Simulation summary

We ran r2SCAN+rVV10 on K2Na2US4 (No. 12) and found that its sizes of spin moments (with spin-orbit coupling, U) is 1.77 μB.
When BaSr2TeO6 (No. 14) is calculated with r2SCAN meta-GGA, the energy above hull is 78 meV/atom, the cohesive energy is 4.98 eV/atom, the density is 5.60 g/cm³ and the formation energy with spin-orbit coupling is -2.475 eV/atom.
We ran r2SCAN meta-GGA on Pt2NbGa (No. 194) and found that its absorption of a small sphere in water (400 to 700 nm) is 7.9 μm²/μm³ and its absorption of a small sphere in water (700 to 1350 nm) is 3.0 μm²/μm³.
When Mg2C3 (dimagnesium tricarbide) (No. 12) is calculated with GGA-PBEsol, the computed band gap is 1.67 eV.
We ran GW (G0W0 from r2SCAN) on C13H11Br2N2Sb (Cm) (-0.8% biaxial strain in the (001) plane) and found that its computed smallest direct gap is 4.288 eV.
When hexagonal WS2 (0001) with an orthorhombic MoO3 (100) overlayer is calculated with r2SCAN+rVV10, the work of separation is 0.261 J/m², the shortest distance across is 3.04 Å and the interface dipole is 1.66 eV.
When the (100) surface of BaCo(SeO3)2 (Pnma) (ending in SeO2 over O, from the bulk band edges) is calculated with r2SCAN+U, the surface electron affinity is 2.95 eV.
When monolayer GaS on Sb(0001) is calculated with r2SCAN+rVV10 with HSE06 band edges (remark: this method failed a lab check: a barrier's change between two contacts, against spectra), the electron barrier is 0.591 eV and the hole barrier is 2.683 eV.
We ran r2SCAN meta-GGA on Ta5Mn3 (No. 123) and found that its bulk modulus is 240 GPa.
When CoRh6Ir (No. 123) is calculated with r2SCAN meta-GGA, the sizes of spin moments (with spin-orbit coupling, Co) is 2.17 μB.
When Cr2N (P-31m) is measured, the formation enthalpy is -105.4 kJ/mol (298 K). We ran revPBE on Cr2N (chromium heminitride) (No. 162) and found that its formation energy is -0.29 eV/atom.
We ran r2SCAN meta-GGA on Ca2HfSnN4 (P2/m) and found that its energy above hull is 46 meV/atom, its cohesive energy is 5.28 eV/atom, its density is 6.87 g/cm³ and its formation energy with spin-orbit coupling is -1.162 eV/atom.
We ran r2SCAN+D3(BJ)+SOC on Au5Zn3 (No. 123) (10 GPa) and found that its density of states within about 0.2 eV of the Fermi level is 0.217 states/eV per atom.
When Mo3TaSe4Te4 (No. 6) is calculated with HSE06 hybrid DFT (remark: doubtful: it includes the strain energy of another functional's geometry), the formation energy is -0.56 eV/atom.
Experiment gives unstrained ScCuO2 (3-layer polytype, R-3m) an optical gap of 3.88 eV (powder, UV-vis absorption spectra). We ran GGA-PBEsol on 2H-ScCuO2 (No. 194) (uniaxial strain ∥ [1-100]: -3%, transverse dimensions constant) and found that its computed smallest direct gap is 2.282 eV.
When MoNi (No. 63) is calculated with r2SCAN meta-GGA, the resistivity times mean free path along worst axis is 16.3 ×10⁻¹⁶ Ω m².